In the lab, GaTe0.5Se0.5 (alloy, monoclinic, C2/m) shows a band gap of 1.8 eV (nanostructure, photoluminescence). With HSE06+D3, we obtain for a two-dimensional (2D) nanosheet of ordered GaTe0.5Se0.5 (space group No. 62) (2L) a calculated band gap of 1.9 eV.
With r²SCAN+rVV10 with HSE06 band edges, we obtain for the tetragonal CsAuCl3(001)/scheelite-type CaWO4(001) heterojunction a valence band step from CaWO4 to CsAuCl3 of 2.57 eV and a conduction band step from CaWO4 to CsAuCl3 of -2.17 eV.
With SevenNet-l3i5 (machine-learned potential), we obtain for PtBaTe6 (space group No. 2) (remark: without LO-TO splitting) a top zone-centre optical mode of 168 cm^-1.
Calculations on Sn2IrCoLa6 (space group No. 12) with r²SCAN yield a Drude plasma frequency of 3.00 eV, a vF,rms of 4.28 ×10⁵ m/s, a bulk resistivity × electron mean free path of 24.3 ×10⁻¹⁶ Ω m², a minimum plasma energy ħω_p of 2.35 eV, a largest principal plasma frequency of 3.39 eV and a resistivity × MFP along the best axis of 20.3 ×10⁻¹⁶ Ω m².
Calculations on holes in AgZn2GaTe4 (space group I-42m) with r²SCAN + SOC yield an absolute Seebeck coefficient S(T = 900 K) at doping level N = 1e+18 cm⁻³ of 612 μV/K, an absolute Seebeck coefficient S(T = 900 K) at doping level N = 1e+19 cm⁻³ of 418 μV/K, an absolute Seebeck coefficient S(T = 900 K) at doping level N = 1e+20 cm⁻³ of 230 μV/K and an absolute Seebeck coefficient S(T = 900 K) at doping level N = 1e+21 cm⁻³ of 92 μV/K.
With OFR2, we obtain for Ba3Ni2O6 (space group I4/mmm) (remark: doubtful: the average over energy may be far from the value at the Fermi level itself, and can even change the other way) an average DOS within approximately ±0.4 eV of the Fermi level of 0.550 states/eV per atom.
With GW (G0W0@HSE06), we obtain for Cd2OSe (space group I-42d) a renormalisation factor Z at the valence-band maximum of 0.75, a spectral weight of the quasiparticle peak at the CBM of 0.80, a calculated SOC-corrected band gap of 1.24 eV and a calculated direct band gap with SOC of 1.24 eV.
With r²SCAN + SOC, we obtain for ScAgSrTe3 (space group No. 11) (remark: The undoped crystal's own electrons and holes change the coefficient by 10 μV/K or more up to 10¹⁸ per cm³ at 600 K and up to 10¹⁹ at 900 K, and the second set's often at heavier doping and lower temperature too. Those values hang on the gap, and on giving electrons and holes the same relaxation time. r2SCAN usually makes a gap too narrow. HSE06 gives these bands a gap of 0.81 eV) a Seebeck coefficient at zero doping and 300 K with 1/τ(E) ∝ DOS(E) of 286 μV/K and a Seebeck coefficient at zero doping and 600 K with 1/τ(E) ∝ DOS(E) of 80 μV/K.
Calculations on ZnCuCl4 (space group No. 2) with r²SCAN+rVV10 yield a net magnetization of 0.0 Bohr magnetons per atom.
With r²SCAN+D3(BJ)-ATM, we obtain for sulfur incorporated on the oxygen sublattice (site 7 of 9) in W2La2O9 (space group No. 2) (1 in every 18 substituted) a ΔE_sub of 3.8 eV.
With r²SCAN, we obtain for B19 WIr (space group Pmma) (-1.5% biaxial strain in the (100) plane) a distance from iridium to the furthest atom in its first coordination sphere of 2.806 angstrom and a perpendicular strain ε⊥ along the (100) normal of 0.924 %.
Calculations on Co2Fe5 (space group No. 166) with r²SCAN yield a mass density of 8.19 g/cc, an energy relative to competing phases of -2 meV atom⁻¹, a cohesive energy of 4.83 eV atom⁻¹ and an electronic DOS g(EF) of 0.29 per eV per atom.